compound  symmetry  case  functional  remark  result  lab value
SeSn3Te4Zn2  R3m  at the lattice parameters of Pb3Zn2SeTe4  DFT-PBEsol  -  calculated electronic band gap 0.00 eV  -
As3Ge3Sc10  P-62m  -  DFT-r2SCAN  -  B0 93 GPa  -
strontium manganese titanium oxide (Sr3MnTiO7)  I4mm  neutral V_O, O-rich  r²SCAN+U  -  formation energy E_f 2.14 eV  -
Ca2N2O11Ti6  Cm  -  DFT-HSE06  -  calculated electronic band gap 2.95 eV  -
cesium calcium manganese chloride (CsCaMnCl5)  C2/c  -  r²SCAN+U+rVV10  -  first-neighbor distance r(Mn–Cl) 2.37 angstrom; first-neighbor distance r(Ca–Cl) 2.62 angstrom; first-neighbor distance r(Cs–Cl) 3.33 angstrom  -
C-type GaP3O9  Cc  -  DFT-r2SCAN  -  per-atom electron population of the occupied Ga(4s) states 0.5; VBM-referenced center of mass of the occupied Ga 4s partial DOS -7.55 eV; per-atom electron population of the occupied Ga(4p) states 0.8; VBM-referenced center of mass of the occupied Ga 4p partial DOS -5.33 eV; per-atom electron population of the occupied P(3p) states 1.1; VBM-referenced center of mass of the occupied P 3p partial DOS -5.83 eV  -
θ-aluminum oxide  C2/m  Si_Al–Mg_Al center  DFT-HSE06  -  association energy for p-type limit, EF = Ev (> 0 is attractive) 0.05 eV; association energy for EF = Ev + Eg/2 (> 0 is attractive) 0.63 eV; association energy for n-type limit, EF = Ec (> 0 is attractive) -0.03 eV; association energy for neutral pair from neutral constituents (> 0 is attractive) 6.31 eV  -
intermetallic FeRu3  P63/mmc  (10-10) surface  DFT-r2SCAN  -  γ_surf 2.76 J/m^2  -
Ca2Pt2Si3  Cmcm  -  DFT-r2SCAN  -  unscreened free-electron (Drude) plasma energy 3.11 eV; minimum principal-axis bare plasma energy ħω_p,min 2.59 eV; lowest bulk plasmon energy 15.94 eV; solar absorptance αs (opaque) 54 %; visible light transmittance of a 10 nm film 31 %; hyperbolic window width 0.00 eV  -
MgO8PbS2  C2/m  -  DFT-r2SCAN  -  S-site Vzz -0.79 ×10²¹ V/m²; asymmetry parameter of the electric field gradient at S 0.79; unsigned quadrupole coupling constant (QCC) of S 1.32 MHz; max. NQR freq. (S) 0.724 MHz  -
strontium platinum germanide (SrPt3Ge)  I4mm  -  DFT-r2SCAN  -  resistivity–mean free path product along the worst axis 41.6 ×10⁻¹⁶ Ω m²  -
Br2Cl6MgSn3  C2/m  -  r²SCAN+rVV10  -  per-atom electron population of the occupied Sn(5s) states 2.0; VBM-referenced center of mass of the occupied Sn 5s partial DOS -4.98 eV; per-atom electron population of the occupied Sn(5p) states 1.3; per-atom electron population of the occupied Br(4p) states 5.3; VBM-referenced center of mass of the occupied Br 4p partial DOS -2.55 eV; per-atom electron population of the occupied Cl(3p) states 5.5  -
rhodium tin telluride (RhSnTe)  P21/c  -  HSE06+SOC  -  thermopower S (undoped, best-conducting direction, 300 K) 482 μV/K; thermopower S (undoped, best-conducting direction, 600 K) 141 μV/K; thermopower S (undoped, best-conducting direction, 900 K) 6 μV/K; zero-doping Seebeck coefficient at 300 K in the second most conductive principal direction -11 μV/K; zero-doping Seebeck coefficient at 600 K in the second most conductive principal direction 35 μV/K; zero-doping Seebeck coefficient at 900 K in the second most conductive principal direction 122 μV/K  -
lanthanum gallium telluride (LaGaTe2)  R-3m  -  HSE06+D3  -  mean atomic volume 33.9 A^3/atom  -
BaSbTe3  P212121  -  r²SCAN+rVV10  -  elastic tensor component C44 16.3 GPa; elastic tensor component C55 32.6 GPa; elastic tensor component C66 16.0 GPa  -
HfZrPd2  P4/mmm  -  DFT-r2SCAN  -  Drude plasma frequency 6.45 eV; Fermi velocity vF (rms) 5.57 ×10⁵ m/s; product of resistivity and mean free path 6.77 ×10⁻¹⁶ Ω m²; plasma frequency along the direction where it is lowest 6.42 eV; largest principal value of ωp 6.51 eV; electrical resistivity times electron mean free path (ρ·λ) for transport along the best axis 6.67 ×10⁻¹⁶ Ω m²  -
cadmium mercury zinc selenide (Cd2HgZnSe4)  Cm  +1.6% isotropic strain within the (001) plane  DFT-HSE06  -  softest optical mode frequency at q = 0 (negative if unstable) 31.16 cm-1  -
Ta3Mn3N  I41md  -  DFT-r2SCAN  -  net spin moment 0.38 μB/atom  -
C2H4N5NaO6  C2/c  -  r²SCAN+rVV10 shifted to the HSE06 gap  -  n∞ 1.70; high-frequency dielectric constant 2.89; optical constant n at 589 nm 1.75; Δn (long-wavelength limit) 0.420; Δn at 589 nm 0.490; Abbe number Vd 17  -
magnesium zinc molybdenum nitride (MgZn2MoN4)  I-42m  -  DFT-r2SCAN  -  Mg-site Vzz 1.29 ×10²¹ V/m²; asymmetry parameter of the electric field gradient at Mg 0.00; unsigned quadrupole coupling constant (QCC) of Mg 6.21 MHz; max. NQR freq. (Mg) 1.86 MHz; Zn-site Vzz -0.23 ×10²¹ V/m²; asymmetry parameter of the electric field gradient at Zn 0.00  -
thallium scandium oxide (Tl3Sc5O12)  P1  -  DFT-r2SCAN  -  net spin moment 0.00 μB/atom  -
wurtzite mercuric telluride  -  -  DFT-r2SCAN  -  mean atomic volume 35.6 A^3/atom  HgTe (F-43m): volume 33.85 Å³/atom (diffraction)
C32H30CoN2O10  P-1  -  r²SCAN+rVV10  -  electron density-of-states effective mass 11 m_e; effective density of states in the conduction band at 300 K 9.7e+20 per cm³; energy offset of the next same-spin conduction band 0.40 eV; energy offset to the CBM of the other spin channel 0.41 eV; hole effective mass mh* 36 m_e; hole DOS mass mdh 6.3 m_e  -
Y3Si5 on Si(111), with segregated Ti  -  -  r²SCAN with HSE06 band edges  this method failed its lab check  φBn 0.17 eV; φBp 0.95 eV  -